Computed values

| compound | symmetry | theory | remark | result | experiment |
|---|---|---|---|---|---|
| triclinic AuIn3O6 | P-1, #2 | r2SCAN | - | mean electron mass 0.24 electron masses | - |
| FeRhGe2 | Pmc21 | r2SCAN | - | resistivity times mean free path along worst axis 47.4 ×10⁻¹⁶ Ω m² | - |
| trigonal YbZn2P2 | P-3m1, #164 | PBEsol | doubtful | lattice constant c 6.498 Å | a = 4.035, c = 6.744 Å (diffraction) |
| monoclinic Bi10Mo3O24 | C2, #5 | r2SCAN shifted to the HSE06 gap | - | refractive index at long wavelengths 2.26; electronic permittivity 5.12; refractive index at 589 nm 2.35; birefringence at long wavelengths 0.026; birefringence at 589 nm 0.026; Abbe number 20 | - |